First-principles data

Q: What does DFT-r2SCAN give for cubic Ba$_2$BiRhO$_6$ (Fm-3m, no. 225)?
A: The unscreened Drude plasma energy is 1.58 eV, the lowest-energy plasmon is 0.90 eV, the width of the transparent region above the plasmon frequency is 0.62 eV, the solar absorptance of an opaque sample is 66 %, the luminous transmittance of a 10 nm thick film is 37 % and the average interband contribution to Im(ε) in the 800–2500 nm range is 1.5.

Task: estimate the r²SCAN+rVV10 result for amorphous Ge79Bi21 oxide (remark: a learned potential made the glass).
Answer: electronic dielectric constant 3.19 and ε$_{static}$ 8.74

Q: What does DFT-r2SCAN give for tetragonal NbP (I4$_1$md, no. 109) (at 300 K)?
A: The cubic-to-harmonic force ratio in percent at classical thermal displacements is 12, the percentage contribution of four-phonon processes to the scattering of heat-carrying phonons is 2 and the tunnelling contribution as a percentage of thermal conductivity is 0.00.

Q: What does DFT-r2SCAN give for monoclinic LuScNb$_2$O$_8$ (Cm, no. 8)?
A: The lowest ω$_{opt}$(Γ) (< 0 if imaginary) is 66.42 cm-1.

Q: What does DFT-HSE06 give for thortveitite-type In$_2$Si$_2$O$_7$ (-1% uniaxial strain along [001])?
A: The average volume per atom is 11.9 Å^3/atom.
Measurements on unstrained In2Si2O7 (C2/m) find a volume of 11.89 Å³/atom (300 K, diffraction).

Q: What does DFT-r2SCAN give for tetragonal FeAgAl$_2$ (P4/mmm, no. 123)?
A: The hyperbolic bandwidth is 0.00 eV and the average interband contribution to Im(ε) in the 800–2500 nm range is 18.

Q: What does r²SCAN+U+rVV10 give for monoclinic VMoO$_5$ (Cm, no. 8)?
A: The K/G is 2.20, the longitudinal sound velocity is 6.21 km s⁻¹, the v$_t$ is 3.30 km s⁻¹, the mean sound velocity v$_m$ is 3.69 km s⁻¹, the Debye temperature is 469 K and the κ$_{min}$ is 1.3 W/m·K.

Q: What does DFT-r2SCAN give for orthorhombic FeInUS$_3$ (Cmcm, no. 63)?
A: The d$_{NN}$(Fe–S) is 2.30 Å, the d$_{NN}$(U–S) is 2.73 Å and the d$_{NN}$(In–S) is 3.20 Å.

Task: estimate the PET-MAD-S 1.6 (machine-learned potential) result for monoclinic CaMg$_5$Se$_6$ (C2/m, no. 12).
Answer: average volume per atom 21.5 Å^3/atom

Q: What does MACE-MPA-0 (machine-learned potential) give for Mn2Ir5Rh5 (Pmmm) (+4.5% shear strain between [010] and [100])?
A: The energy relative to the unstrained structure is 16.91 meV/atom and the τ$_{shear}$ is 8.496 GPa.

Task: estimate the r²SCAN+rVV10 shifted to the HSE06 gap result for triclinic C$_7$H$_{12}$ClCuN$_5$O$_6$ (P-1, no. 2).
Answer: optical absorption edge at 1 μm⁻¹ (direct transitions only) 3.24 eV, calculated absorption edge offset above E$_g$ 0.00 eV, optical absorption edge at 10 μm⁻¹ (direct transitions only) 4.00 eV, direct-transition absorption coefficient α(589 nm) 0.00 per μm and photovoltaic efficiency limit of a 0.5 μm film from direct optical transitions 1.5 %

Q: What does r²SCAN+U give for schafarzikite-type NiSb$_2$O$_4$ (remark: without scattering by spins)?
A: The a-axis lattice thermal conductivity κ$_{lat}$ at room temperature (r2SCAN+U, phonon BTE) is 2.95 W/m·K, the κ$_{lat}$,b (300 K, BTE, r²SCAN+U) is 2.95 W/m·K, the c-axis lattice thermal conductivity at room temperature from the Boltzmann transport equation with r2SCAN+U is 4.29 W/m·K, the lattice thermal conductivity along the most conductive direction at room temperature (BTE, r2SCAN+U) is 4.29 W/m·K and the average lattice thermal conductivity of the isotopically pure crystal at room temperature (BTE, r2SCAN+U) is 3.43 W/m·K.

Task: estimate the DFT-r2SCAN result for monoclinic Y$_2$Ir$_2$Ga$_3$ (C2/m, no. 12).
Answer: single-crystal elastic constant C11 150 GPa, single-crystal elastic constant C12 104 GPa, single-crystal elastic constant C13 68.4 GPa, single-crystal elastic constant C22 217 GPa, single-crystal elastic constant C23 111 GPa and single-crystal elastic constant C33 183 GPa

Q: What does DFT-r2SCAN give for tetragonal Pd$_6$PtCu (P4/mmm, no. 123)?
A: The ħω_p is 5.03 eV, the square root of the mean-square Fermi velocity is 3.38 ×10⁵ m/s, the product of electrical resistivity ρ and carrier mean free path λ is 8.88 ×10⁻¹⁶ Ω m², the lowest plasma frequency ω$_p$ is 4.28 eV, the ω$_p$,max is 5.37 eV and the ρ × λ (best axis) is 8.12 ×10⁻¹⁶ Ω m².

Q: What does DFT-r2SCAN give for hexagonal Tb$_3$CuGeSe$_7$ (P6$_3$, no. 173)?
A: The average electron effective mass is 0.54 m_e.

Q: What does DFT-r2SCAN give for monoclinic La$_8$CoRu$_2$ (C2/m, no. 12)?
A: The enthalpy of formation is -0.15 eV/atom.

Task: estimate the r²SCAN+rVV10 result for rhombohedral ZrTe$_2$ (R-3m, no. 166).
Answer: R at λ = 450 nm 23 %, R at λ = 550 nm 26 %, R at λ = 633 nm 48 % and R at λ = 650 nm 50 %

Q: What does DFT-r2SCAN give for trigonal NaLiPbF$_6$ (P-31c, no. 163)?
A: The enthalpy of formation is -2.58 eV/atom.

Task: estimate the r²SCAN+rVV10 with HSE06 band edges result for I4/mmm Cs2HgO2(001) on P63mc CdSe(10-10).
Answer: valence band step from CdSe to Cs$_2$HgO$_2$ 0.80 eV and conduction band step from CdSe to Cs$_2$HgO$_2$ 2.75 eV

Task: estimate the DFT-r2SCAN result for LiMgZnNb4N7 (R3m).
Answer: magnetic moment 0.00 μ_B/atom

Task: estimate the HISS result for trigonal LaNiO$_6$Br (P312, no. 149) (remark: not the ground state).
Answer: compression modulus 150 GPa

Q: What does r²SCAN+rVV10 give for monoclinic Tl$_3$PaBr$_7$ (Cm, no. 8)?
A: The net magnetization is 0.030 T.

Q: What does r²SCAN+U give for monoclinic CuFeO$_2$ (Pc, no. 7)?
A: The largest atomic magnetic moment is 3.66 μB, the net magnetization is 0.00 T and the E(lowest non-FM order) − E(FM) is -183 meV per magnetic atom.
When CuFeO2 (delafosite, R-3m) is measured, the ordered moment is 4.4 μB (for Fe). When CuFeO2 (delafossite, rhombohedral, R-3m) is measured, the saturation moment per atom is 1.25 μB (powder, in a saturating field, 8 K, pulsed-field magnetization).

Q: What does r²SCAN with HSE06 band edges give for a V$_{\mathrm{B}}$ center in w-BN?
A: The photoluminescence linewidth at room temperature for recombination of a conduction-band electron with the defect in charge state -2 is 0.63 eV.

Task: estimate the DFT-r2SCAN result for monoclinic Ba$_6$IrIn$_2$ (P2$_1$/c, no. 14).
Answer: compression modulus 15 GPa

Task: estimate the DFT-r2SCAN result for tetragonal RaLa$_2$FeS$_5$ (I4/mcm, no. 140).
Answer: d$_{NN}$(Fe–S) 2.28 Å, d$_{NN}$(La–S) 2.85 Å and d$_{NN}$(Ra–S) 3.41 Å

Q: What does DFT-HSE06 give for SrLu2HfO6 (R-3) (on the lattice of SrLa2HfO6)?
A: The calculated min. direct gap is 4.835 eV, the Hill shear modulus is 59.19 GPa, the Young's modulus (Voigt–Reuss–Hill average) is 144.4 GPa, the C$_{11}$ is 198.9 GPa, the C$_{12}$ is 57.91 GPa and the C$_{13}$ is 23.38 GPa.

Q: What does DFT-PBEsol give for monoclinic K$_2$CdPbO$_4$ (P2/m, no. 10)?
A: The isotropic aggregate V$_S$ is 2.520 km s⁻¹ and the elastic-constant Debye temperature T$_D$ is 337.5 K.

Q: What does r²SCAN+rVV10 with HSE06 band edges give for a Eu$_{\mathrm{Pt}}$ center in 1T-PtS$_2$ (in the growth that favours it most)?
A: The defect formation enthalpy with the Fermi energy at midgap is 2.06 eV.

Task: estimate the DFT-PBEsol result for tetragonal BaV$_5$O$_8$ (P4/m, no. 83).
Answer: compression modulus 199 GPa

Q: What does DFT-HSE06 give for cubic Rb$_2$LiAlF$_6$ (Fm-3m, no. 225)?
A: The calculated energy gap is 9.95 eV.

Task: estimate the r²SCAN+rVV10 with HSE06 band edges result for a F$_{\mathrm{Te}}$ center in monoclinic Cu$_2$ZnGeTe$_3$S (Cm, no. 8) (site 2a at 0.61 0 0.2, in the growth that favours it most).
Answer: formation energy (charge +1, Fermi level at VBM) 1.30 eV and formation energy (charge -1, Fermi level at VBM) 1.74 eV